Computed values

Q: What does r2SCAN, from the optical spectrum give for Sr₂Ti₂O₅ (space group P4₂/mmc) (wavelength: 633, thickness: 10)?
A: The Drude plasma energy ħω_p is 3.16 eV.

Q: What does HSEsol give for LiCd₂AlS₄ (space group P3̄m1)?
A: The computed lowest direct bandgap is 2.45 eV, the theoretical density is 4.11 g/cm3 and the E_compound − E_competing phases is 108 meV atom⁻¹.

Task: estimate the AM05 result for ordered Sc₀.₂₅Al₀.₅Ga₀.₂₅N (space group R3̄m).
Answer: CBM effective mass 0.45 m0

Task: estimate the r2SCAN+rVV10 result for Sc2InCl4F3 (space group P2/m).
Answer: net spin moment 0.0 μB per atom

Task: estimate the LDA result for bcc niobium metal (external pressure of 10 GPa).
Answer: volume per atom 17 Å³ per atom
When Nb (Im-3m) at ambient pressure is measured, the volume is 18.07 Å³/atom (diffraction).

Task: estimate the GGA-PBEsol result for Al₃N₂As (space group P3m1).
Answer: volume per atom 14 Å³ per atom

Task: estimate the HSE result for K₂Ag₂HfTe₄ (space group C222).
Answer: computed lowest direct bandgap 2.16 eV

Task: estimate the r²SCAN result for HfTa₁₂O₂₉ (space group I4̄m2).
Answer: middle principal plasma frequency normalised by the highest 1, average interband ε_2 from 800 to 2500 nm 2.4, volume-normalized absorption cross-section of a small spherical particle in water, averaged over λ = 700–1350 nm 27.5 μm² per μm³ and volume-normalized absorption cross-section of a small spherical particle in water, averaged over λ = 400–700 nm 7.3 μm² per μm³

Q: What does GGA-PBEsol give for γ''-iron mononitride (remark: without LO-TO splitting)?
A: The highest Γ-point phonon frequency is 661 cm-1.

Task: estimate the HSE result for Rb₂NaScF₆ (space group Fm3̄m).
Answer: volume per atom 16 Å³ per atom

Task: estimate the EAM (force field) result for Ag₂CuAl (space group P3m1).
Answer: isotropic shear modulus μ (Hill approximation) 31.67 GPa, Hill Young's modulus E_H 86.43 GPa, elastic modulus C11 164.2 GPa, elastic modulus C12 97.02 GPa, elastic modulus C13 71.63 GPa and elastic modulus C33 152.3 GPa

Q: What does DD-r2SCANH with spin-orbit coupling give for Rb2NaRhF6 (space group Fm-3m)?
A: The computed E_gap is 8.0 eV.

Q: What does r2SCAN+rVV10 give for ordered K₀.₅Na₀.₅AlTe₂ (space group I4̄)?
A: The wavenumber of the softest optical phonon is 38 cm-1, the maximum phonon frequency ω_max at Γ (with NAC) is 356 cm-1 and the vibrational frequency of sodium moving in phase with its own copies is 114 cm-1.

Task: estimate the r²SCAN result for Yb₂NiH₆ (space group I4/mmm).
Answer: largest local moment 0.74 μB, net magnetization 0.00 T, absolute DOS spin polarization at E_F 0.0 % and ferromagnetic stabilization energy relative to the lowest competing magnetic order -32.7 meV per magnetic atom

Q: What does r2SCAN+rVV10 give for LuSiSe₃ (space group R3̄)?
A: The theoretical density is 5.68 g/cm3, the E_compound − E_competing phases is 4 meV atom⁻¹ and the cohesive energy per atom is 4.77 eV/atom.

Q: What does r2SCAN+U give for Cs₂NiO₃ (space group P1̄)?
A: The volume per atom is 22 Å³ per atom.

Q: What does GGA-PBEsol give for L11 PtCu?
A: The formation energy is -0.2 eV/atom.

Q: What does r2SCAN+rVV10 give for ZnNiTe (space group F4̄3m)?
A: The volume per atom is 17 Å³ per atom.

Task: estimate the r²SCAN result for YNi₅H (space group P3m1).
Answer: theoretical density 7.59 g/cm3, E_compound − E_competing phases 80 meV atom⁻¹, cohesive energy per atom 4.47 eV/atom and density of states at the Fermi level 0.68 per eV per atom

Q: What does r2SCAN+rVV10 give for Pb₂Bi₂Te₅ (space group P3̄m1)?
A: The formation energy is -0.3 eV/atom.
As measured, it has a formation enthalpy of -225 kJ/mol.

Q: What does r2SCAN+rVV10 give for InSb₃Te₂ (space group P3̄m1)?
A: The bandwidth of hyperbolic dispersion is 0.00 eV, the C* (CIE L*C*h) is 2, the CIELAB L* is 93, the color coordinate a* is -1, the color coordinate b* is -1 and the smallest principal value of ħω_p is 3.44 eV.

Task: estimate the GGA-PBEsol result for Co₃OsAl₄ (space group Im3̄m).
Answer: bulk elastic modulus 208 GPa

Q: What does GGA-PBEsol give for Na3As-type lithium phosphide (+1% equibiaxial strain in (112̄0))?
A: The bulk elastic modulus is 38 GPa.
When Li3P (hexagonal Na3As-type, P63/mmc) is measured, the bulk modulus is 30 GPa (powder, 300 K, XRD pressure-volume data).

Task: estimate the GGA-PBEsol result for HgMgS2 (space group P3m1).
Answer: formation energy -0.8 eV/atom